First-principles data

formula  space group  system  functional  remark  result  lab value
ErBiI₆  C2  -  r2SCAN+rVV10  -  atomic volume 42.5 Å³/atom  -
ScPSe  P4/nmm  -  r2SCAN  -  E_f -1.39 eV/atom  -
MgScInZn  Pmmm  -  AM05  -  atomic volume 19.6 Å³/atom  -
InAl₂As₃  Cc  vacant arsenic site (Vac(As)), at (0.14, 0.09, 0.39), Wyckoff 4a  r2SCAN+rVV10 with HSE06 band edges  -  triple acceptor level (−2/−3) above Ev 1.95 eV; triple acceptor level (−2/−3) below Ec 0.08 eV  -
C₁₄H₂₀O₂  P-1  -  r2SCAN+rVV10 shifted to the HSE06 gap  -  optical absorption edge at 1 μm⁻¹ (direct transitions only) 4.43 eV; calculated offset of the absorption onset above the band gap 0.01 eV; optical absorption edge at 10 μm⁻¹ (direct transitions only) 4.48 eV; direct absorption coefficient at 589 nm 0.00 per μm; ideal solar conversion efficiency of a 0.5 micron thick PV cell without phonon-assisted absorption 0.0 %  -
dialuminum tritelluride  Cc  -  r2SCAN+rVV10 and r2SCAN  signs depend on the cell's orientation  d11 -3.0 pC/N; d12 2.3 pC/N; d13 0.1 pC/N; d15 -1.7 pC/N; d24 2.8 pC/N; d26 3.0 pC/N  -
hexagonal BaTcO₃  -  -  r2SCAN  -  critical temperature for antiferromagnetic order 806 K; T_ord (mean field) 1230 K; Curie–Weiss temperature -1090 K; spin-wave bandwidth 298 meV; maximum spin wave speed c_max 96 km s⁻¹  -
TiW₃  P4/mmm  -  r2SCAN  -  scattering efficiency of the most intense Raman band 0 ×10⁻⁹ per cm per sr; Raman scattering efficiency integrated over the whole spectrum 0 ×10⁻⁹ per cm per sr  -
Mg₁₄ZnMnO₁₆  Pmmm  -  HSE06  -  max. abs. magnetic moment per Mn atom (within atomic spheres) 4.15 Bohr magnetons  -
Sr₂PdHg  P2₁/m  -  r2SCAN+rVV10  -  E_f -0.58 eV/atom  -
scandium orthoaluminate  P2₁/m  -  PBEsol  -  atomic volume 11.8 Å³/atom  ScAlO3 (Pnma): volume = 9.30 Å³/atom (diffraction)
Eu2Pd6Si  R-3m  (10-11) surface  RPBE  on (10−11), C next to Pd, O to Eu and Pd  dissociative adsorption barrier of gas-phase CO₂ (RPBE) 0.78 eV; ΔE‡(CO₂* dissociation, RPBE) 1.28 eV; CO₂ dissociation TS energy (RPBE) 0.78 eV  -
CaMgNbO4F  C2/c  -  r2SCAN shifted to the HSE06 gap  -  long-wavelength refractive index 1.81; high-frequency relative permittivity 3.27; 589 nm refractive index 1.84; double refraction at long wavelengths 0.032; optical anisotropy Δn (589 nm) 0.033; Abbe number 43  -
Ag₂Mn₃O₈  C2/m  -  r2SCAN+U  -  elastic tensor component C11 190 GPa; elastic tensor component C12 82.2 GPa; elastic tensor component C13 101 GPa; elastic tensor component C22 260 GPa; elastic tensor component C23 94.5 GPa; elastic tensor component C33 248 GPa  -
GaAl3AsSb3  P3m1  -  r2SCAN  -  wavenumber of the lowest-lying optical phonon at the Brillouin zone centre (negative if imaginary) 44.43 1/cm  -
cubic boron monoarsenide  F-43m  -  mBJ  -  E_onset (α = 10 μm⁻¹) 3.890 eV; reflectance at 589 nm 26.32 %; 589 nm refractive index 3.107; extinction coefficient κ (λ = 589 nm) 0.000; 193 nm refractive index 2.520; extinction coefficient κ (λ = 193 nm) 3.838  refractive index = 3.04 (at 908 nm, Fabry-Perot interference)